Within r2SCAN+rVV10, Sc$_5$Bi$_4$ (I4/m) is found to have a resistivity × MFP, worst axis of 152 ×10⁻¹⁶ Ω m² and a current spin polarisation P of 33 %.

Sr$_4$Au$_2$N (I4/mmm) was studied in HSE06, where its electronic DOS in a window of about ±0.2 eV centered on the Fermi energy equals 0.367 states/eV per atom.

Within PBEsol, Zr$_4$In$_2$N (I4$_1$/amd) is found to have a shear elastic modulus of 58 GPa and a Young's modulus E of 152 GPa.

Within r2SCAN+U, Na2CoCl6 (P21/c) is found to have a distance to the convex hull of 101 meV atom⁻¹ and a calculated density of 2.63 g/cm^3.

BaEuAl$_4$O$_8$ (Imm2) was studied in r2SCAN, where its distance to the convex hull equals 0.0 meV atom⁻¹, its atomization energy per atom equals 6.27 eV atom⁻¹ and its calculated density equals 4.52 g/cm^3.

Y$_4$AlGe$_3$ (Pmm2) was studied in r2SCAN, where its average interband dielectric loss factor ε″ over the 800–2500 nm band equals 19.

Within r2SCAN, Mg$_3$RhPt$_2$ (P4/mmm) is found to have a bare intraband plasma frequency ħω_p of 5.22 eV, a smallest eigenvalue of the unscreened plasma frequency tensor of 5.04 eV, a lowest volume plasmon energy E$_p$ of 15.57 eV, a −ε$_1$/ε$_2$ at 633 nm of 1.0, a solar-weighted absorptance of an optically thick sample of 29 % and a daylight transmission at 10 nm thickness of 31 %.

Within r2SCAN with HSE06 band edges, a missing aluminum atom in cubic double perovskite strontium aluminum niobate (under the most favorable growth conditions for the defect) (remark: further charges may be stable) is found to have a formation energy at the VBM for charge state +1 of 4.53 eV, a formation energy at the VBM for charge state 0 of 5.89 eV, a formation energy at the VBM for charge state -1 of 7.51 eV and a formation energy at the VBM for charge state -3 of 8.98 eV.

ordered CuAlSe$_{1.5}$S$_{0.5}$ (C2) was studied in B3LYP, where its calculated direct band gap equals 2.64 eV, its calculated fundamental gap including spin–orbit effects equals 2.61 eV, its calculated density equals 4.25 g/cm^3 and its energy relative to competing phases equals 6 meV atom⁻¹.

Within r2SCAN+rVV10 and r2SCAN, Zn$_3$Al$_2$Te$_6$ (R3) is found to have a single-crystal elastic constant C11 of 66.8 GPa, a single-crystal elastic constant C12 of 26.4 GPa, a single-crystal elastic constant C13 of 18.6 GPa, a single-crystal elastic constant C33 of 91.2 GPa, a single-crystal elastic constant C44 of 18.6 GPa and a single-crystal elastic constant C14 of 0.1 GPa.

A fluorine dopant on an oxygen site in Sr$_4$SbAsO (I4mm) (under the most favorable growth conditions for the defect) was studied in r2SCAN+rVV10 with HSE06 band edges (remark: further charges may be stable), where its formation energy at the VBM for charge state +1 equals -1.18 eV and its formation energy at the VBM for charge state 0 equals 0.55 eV.

Within r2SCAN, ordered Ba$_{0.5}$Sr$_{0.5}$AuIn (P$\bar{3}$m1) is found to have a plasma energy of 4.33 eV, a Fermi velocity v$_F$ (rms) of 5.02 ×10⁵ m/s, an electrical resistivity times electron MFP of 14.9 ×10⁻¹⁶ Ω m², a minimum plasma energy ħω_p of 3.13 eV, a ħω_p (max) of 4.82 eV and a resistivity scaling figure of merit ρλ for the best axis of 12.9 ×10⁻¹⁶ Ω m².

Experiment gives BaTiO3 (Pm-3m) a = 3.996 Å (cubic perovskite). Within PBE, cubic barium titanium oxide (Pm$\bar{3}$m) is found to have a unit cell dimension a of 4.018 Å.

Mg2GeO4 (I-42d) was studied in rigid-ion Morse (force field), where its elastic constant C$_{44}$ equals 60.28 GPa, its Γ-point frequency of the computational cell's topmost phonon branch equals 872.8 cm^-1 and its ν$_H$ equals 0.362.

Within r2SCAN, Cu$_3$Al (Pnma) is found to have an occupation n_3d per Cu atom of 9.8, a mean energy of the filled copper 3d states measured from the Fermi level of -3.43 eV, an occupation n_3p per Al atom of 2.8 and a mean energy of the filled aluminum 3p states measured from the Fermi level of -4.21 eV.

Zr2AuAg (P4/mmm) was studied in PBEsol, where its elastic-constant Debye temperature T$_D$ equals 231.8 K.

Within r2SCAN with spin–orbit coupling, C$_8$H$_{14}$AgNO$_5$S (P$\bar{1}$) is found to have a spin splitting of the valence band of 0.00 meV, a spin-splitting coefficient α$_{VB}$ of 0.00 eV Å, a conduction-electron spin splitting of 0.00 meV and a conduction-band spin-splitting coefficient α of 0.00 eV Å.

Within r2SCAN, RuTeSe (P2$_1$/c) is found to have an average Bader volume per Ru atom of 16.7 Å^3, an average Bader volume per Te atom of 24.1 Å^3 and an average Bader volume per Se atom of 21.4 Å^3.

Within PET-OMat-S (machine-learned potential), Ti$_3$Cu$_2$Al$_3$ (P3m1) is found to have an elastic constant C$_{44}$ of 41.29 GPa, a ν$_H$ of 0.303, a longitudinal wave velocity of the polycrystalline aggregate of 5.842 km s⁻¹, a speed of sound (shear waves, polycrystal) of 3.104 km s⁻¹ and an elastic-constant Debye temperature T$_D$ of 410.9 K.

Within r2SCAN+U, Fe(SeO$_4$)F (C2/c) is found to have a largest magnetic moment from the spin density integrated over an atomic sphere of 4.04 μB and an E(best non-AM order) − E(best AM order) of -0.1 meV per magnetic atom.

Ga4GeSb2Te (I-42m) was studied in r2SCAN+rVV10 and r2SCAN, where its hole Fröhlich parameter α$_h$ equals 0.093, its hole polaron binding energy equals 2.2 meV and its average LO phonon energy equals 24 meV.

Within r2SCAN, Cu$_2$ZnAsS$_4$ (I$\bar{4}$2m) is found to have a resistivity × MFP, worst axis of 63.2 ×10⁻¹⁶ Ω m².

CaAu$_2$F$_8$ (P4/mcc) was studied in r2SCAN, where its occupation n_5d per Au atom equals 8.6, its occupied Au 5d band centre relative to the VBM equals -2.68 eV, its occupation n_2p per F atom equals 5.6 and its occupied F 2p band centre relative to the VBM equals -2.83 eV.

Experiment gives Cs2HgSn3Se8 (P212121) a volume of 33.20 Å³/atom (293 K, diffraction). Cs2HgSn3Se8 (P212121) was studied in HSE06, where its mean atomic volume equals 37.1 Å³ per atom.

Within r2SCAN+D4, Al$_2$SiS$_2$ (R$\bar{3}$m) is found to have a calculated density of 2.23 g/cm^3.

Within r2SCAN, ScZrRuZn (F-43m) is found to have a mean atomic volume of 17.6 Å³ per atom.

Within PET-MAD-S 1.6 (machine-learned potential), CdBiP (C2) is found to have a bulk modulus of 33 GPa.

Electrons in the conduction band of titanium triselenide (P2$_1$/m) was studied in HSE06 with spin–orbit coupling, where its 300 K Seebeck coefficient when doped to 1e+18 carriers per cubic centimeter equals -573 μV K⁻¹, its 300 K Seebeck coefficient when doped to 1e+19 carriers per cubic centimeter equals -376 μV K⁻¹, its 300 K Seebeck coefficient when doped to 1e+20 carriers per cubic centimeter equals -192 μV K⁻¹ and its 300 K Seebeck coefficient when doped to 1e+21 carriers per cubic centimeter equals -57 μV K⁻¹.

Within r2SCAN, Sc$_4$Zr$_5$ (P$\bar{6}$m2) is found to have a largest atom-resolved magnetic moment of 0.49 μB, a saturation magnetic polarisation J$_s$ of 0.00 T, a magnitude of the spin polarisation of the Fermi-level density of states of 0.00 % and a magnetic energy difference ΔE = E$_{other}$ − E$_{FM}$ (lowest-energy other order) of -14 meV per magnetic atom.

Within r2SCAN with HSE06 band edges, an oxygen self-interstitial in PtP$_2$O$_6$ (Pmna) (remark: further charges may be stable) is found to have a 0–0 transition energy for hole capture starting from charge state -2 of 2.72 eV, a reorganisation energy λ for hole capture by a centre of charge -2 of 0.83 eV and a free-to-bound emission peak (radiative hole capture, initial q = -2) of 1.89 eV.

Within r2SCAN, Lu2Ni2O7 (Fd-3m) is found to have a formation energy from the elements of -2.29 eV atom⁻¹.

BiScS$_3$ (R3c) (absolute temperature 300 K) was studied in r2SCAN, where its lattice thermal conductivity κ$_L$ in the a direction equals 2.1 W/m·K, its lattice thermal conductivity κ$_l$ in the b direction equals 2.1 W/m·K and its lattice thermal conductivity along [001] equals 2.6 W/m·K.